First-principles data

Within PET-OMAD-S (machine-learned potential), beta-GaAlO₃ is found to have a mean linear thermal expansion coefficient at 300 K of 7.154 10⁻⁶/K, a mean Grüneisen parameter at 300 K of 1.272, a heat capacity at constant pressure at 300 K of 88.35 J/(mol K) and an entropy at 298.15 K of 75.90 J/(mol K).
zinc-blende MgSe (space group F-43m) was studied in LDA, where its mean linear thermal expansion coefficient at 300 K equals 4.048 10⁻⁶/K, its mean Grüneisen parameter at 300 K equals 0.414, its heat capacity at constant pressure at 300 K equals 45.84 J/(mol K) and its entropy at 298.15 K equals 65.54 J/(mol K). When MgSe (rock salt, Fm-3m) is measured, the heat capacity is 47.98 J/(mol K) (298 K) and the standard entropy is 62.76 J/(mol K) (298 K).
Within PET-OMAD-S (machine-learned potential), cubic ruthenium aluminum germanide Ru₄Al₃Ge (space group #229) is found to have a mean linear thermal expansion coefficient at 300 K of 9.192 10⁻⁶/K, a mean Grüneisen parameter at 300 K of 2.047, a heat capacity at constant pressure at 300 K of 182.72 J/(mol K) and an entropy at 298.15 K of 211.36 J/(mol K).
rock-salt potassium bromide (KBr) (space group #225) was studied in PET-OMAD-S (machine-learned potential), where its mean linear thermal expansion coefficient at 300 K equals 42.28 10⁻⁶/K, its mean Grüneisen parameter at 300 K equals 1.632, its heat capacity at constant pressure at 300 K equals 52.14 J/(mol K) and its entropy at 298.15 K equals 97.72 J/(mol K). Measurements on it find a linear thermal expansion coefficient of 43 10⁻⁶/K (cubic, single crystal), a Grüneisen parameter of 1.49 (high-temperature limit, thermal expansion data), a heat capacity of 53.6 J/(mol K) (298 K) and a standard entropy of 97 J/(mol K) (298 K).
Within PBEsol, HfIr3 (space group Pm-3m) is found to have a mean linear thermal expansion coefficient at 300 K of 6.496 10⁻⁶/K, a mean Grüneisen parameter at 300 K of 2.249, a heat capacity at constant pressure at 300 K of 99.08 J/(mol K) and an entropy at 298.15 K of 143.96 J/(mol K).
Within r²SCAN, tetragonal RuAl (ruthenium aluminide) (space group #123) is found to have a mean linear thermal expansion coefficient at 300 K of 7.663 10⁻⁶/K, a mean Grüneisen parameter at 300 K of 1.810, a heat capacity at constant pressure at 300 K of 45.78 J/(mol K) and an entropy at 298.15 K of 50.46 J/(mol K).
Within PBEsol, Mg3CdSe4 (space group Cm) is found to have a mean linear thermal expansion coefficient at 300 K of 3.315 10⁻⁶/K, a mean Grüneisen parameter at 300 K of 0.335, a heat capacity at constant pressure at 300 K of 186.40 J/(mol K) and an entropy at 298.15 K of 288.00 J/(mol K).
β-Ga2O3 (space group C2/m) was studied in PBEsol, where its mean linear thermal expansion coefficient at 300 K equals 5.079 10⁻⁶/K, its mean Grüneisen parameter at 300 K equals 0.875, its heat capacity at constant pressure at 300 K equals 93.55 J/(mol K) and its entropy at 298.15 K equals 89.95 J/(mol K). When it is measured, the linear thermal expansion coefficient is 3.65 10⁻⁶/K (295 K, powder X-ray diffraction), the heat capacity is 92.11 J/(mol K) (monoclinic, 298 K) and the standard entropy is 85 J/(mol K) (β, monoclinic).
Within r²SCAN, hexagonal MoAs (molybdenum monoarsenide) (space group #187) is found to have a mean linear thermal expansion coefficient at 300 K of 6.327 10⁻⁶/K, a mean Grüneisen parameter at 300 K of 1.540, a heat capacity at constant pressure at 300 K of 46.56 J/(mol K) and an entropy at 298.15 K of 54.16 J/(mol K).
Within PBEsol, NiSi2 (space group Fm-3m) is found to have a mean linear thermal expansion coefficient at 300 K of 9.892 10⁻⁶/K, a mean Grüneisen parameter at 300 K of 1.682, a heat capacity at constant pressure at 300 K of 65.88 J/(mol K) and an entropy at 298.15 K of 64.89 J/(mol K). Measurements on NiSi2 (Fm-3m) find a linear thermal expansion coefficient of 12.06 10⁻⁶/K and a standard entropy of 65.3 J/(mol K) (298 K).
geikielite (MgTiO3) (space group R-3) was studied in r²SCAN, where its mean linear thermal expansion coefficient at 300 K equals 7.621 10⁻⁶/K, its mean Grüneisen parameter at 300 K equals 1.393, its heat capacity at constant pressure at 300 K equals 91.45 J/(mol K) and its entropy at 298.15 K equals 72.05 J/(mol K). Measurements on it find a linear thermal expansion coefficient of 9.2 10⁻⁶/K (313 to 673 K, commercial dielectric ceramic grade), a heat capacity of 91.19 J/(mol K) (298 K) and a standard entropy of 74.56 J/(mol K) (298.15 K, low-temperature calorimetry).
scheelite-type scandium vanadate (ScVO4) (space group #88) was studied in PET-OMAD-S (machine-learned potential), where its mean linear thermal expansion coefficient at 300 K equals 6.935 10⁻⁶/K, its mean Grüneisen parameter at 300 K equals 1.160, its heat capacity at constant pressure at 300 K equals 111.54 J/(mol K) and its entropy at 298.15 K equals 103.50 J/(mol K). Measurements on ScVO4 (zircon, I41/amd) find a linear thermal expansion coefficient of 4.05 10⁻⁶/K (along a, 293 to 1473 K, high-temperature XRD).
Within r²SCAN, YBiV2O8 (space group I-4m2) is found to have a mean linear thermal expansion coefficient at 300 K of 5.149 10⁻⁶/K, a thermal expansion coefficient across the c axis at 300 K of 3.218 10⁻⁶/K, a thermal expansion coefficient along the c axis at 300 K of 9.010 10⁻⁶/K, a mean Grüneisen parameter at 300 K of 0.886, a heat capacity at constant pressure at 300 K of 227.2 J/(mol K) and an entropy at 298.15 K of 253.8 J/(mol K).
Within PET-OMAD-S (machine-learned potential), wurtzite InN (space group P63mc) is found to have a mean linear thermal expansion coefficient at 300 K of 4.351 10⁻⁶/K, a mean Grüneisen parameter at 300 K of 0.805, a heat capacity at constant pressure at 300 K of 39.52 J/(mol K) and an entropy at 298.15 K of 47.02 J/(mol K). Experimentally, it has a linear thermal expansion coefficient of 3.8 10⁻⁶/K (wurtzite, 298 K), a heat capacity of 41.7 J/(mol K) (298 K) and a standard entropy of 43.5 J/(mol K) (hexagonal, 298 K).
hexagonal diamond silicon (Si) (space group #194) was studied in r²SCAN, where its mean linear thermal expansion coefficient at 300 K equals 2.571 10⁻⁶/K, its mean Grüneisen parameter at 300 K equals 0.461, its heat capacity at constant pressure at 300 K equals 19.78 J/(mol K) and its entropy at 298.15 K equals 18.74 J/(mol K). In experiments on Si (Fd-3m), the Grüneisen parameter is 0.46 (thermal Grüneisen parameter) and the standard entropy is 18.8 J/(mol K) (298.15 K, evaluated compilation). In experiments on Si (cubic, Fd-3m), the heat capacity is 20 J/(mol K) (single crystal). In experiments on Si (phase not stated), the linear thermal expansion coefficient is 2.6 10⁻⁶/K (substrate, simulation input).
Within PBEsol, β-lutetium pyrosilicate (Lu2Si2O7) is found to have a mean linear thermal expansion coefficient at 300 K of 1.331 10⁻⁶/K, a mean Grüneisen parameter at 300 K of 0.263, a heat capacity at constant pressure at 300 K of 190.6 J/(mol K) and an entropy at 298.15 K of 197.9 J/(mol K). In the lab, it shows a linear thermal expansion coefficient of 5.4 10⁻⁶/K (polycrystal, 295 to 1523 K, dilatometry up to 1250 °C).